{"compound": "GaMgZn", "space_group": "P4/nmm, no. 129", "method": "r2SCAN", "volume [A^3/atom]": 17.7}
{"compound": "alpha-quartz SiO2", "space_group": "P3221", "method": "PBEsol", "theoretical Eg^dir [eV]": 5.991, "lab value": "SiO2 (P42/mnm): optical gap 8.75 eV (single crystal, 290 K, optical absorption threshold)"}
{"compound": "La3Li3Sb4", "space_group": "I-43d, no. 220", "method": "HSE06", "theoretical VBM–CBM gap [eV]": 0.61}
{"compound": "ClInTe", "space_group": "C2/m, no. 12", "method": "HSE06", "theoretical VBM–CBM gap [eV]": 1.82}
{"compound": "Cu2HfP2", "space_group": "P-3m1, no. 164", "method": "r2SCAN", "mass density [g/cm³]": 8.03, "energy relative to competing phases [meV atom⁻¹]": -64, "atomization energy per atom [eV/atom]": 4.90, "total DOS at the Fermi energy [per eV per atom]": 0.10}
{"compound": "sphalerite SeZn", "method": "PBEsol", "κl,avg (300 K) [W/(m K)]": 20.12, "mean κ_lat of the monoisotopic crystal at room temperature [W/(m K)]": 21.18, "lab value": "thermal conductivity 18 W/(m K) (300 K, CVD material)"}
{"compound": "Al3CoRh", "space_group": "P3m1, no. 156", "method": "r2SCAN", "bulk resistivity × MFP, basal plane [10⁻¹⁶ Ω m²]": 8.159, "ρλ along the c-axis [10⁻¹⁶ Ω m²]": 11.12, "Poisson's ratio (Hill)": 0.290, "longitudinal sound velocity vl (polycrystalline) [km s⁻¹]": 6.742, "transverse elastic wave velocity in the polycrystal [km s⁻¹]": 3.667, "θD^el [K]": 501.2}
{"compound": "BiF6Lu", "space_group": "Pmc21, no. 26", "method": "HSE06", "theoretical VBM–CBM gap [eV]": 6.48}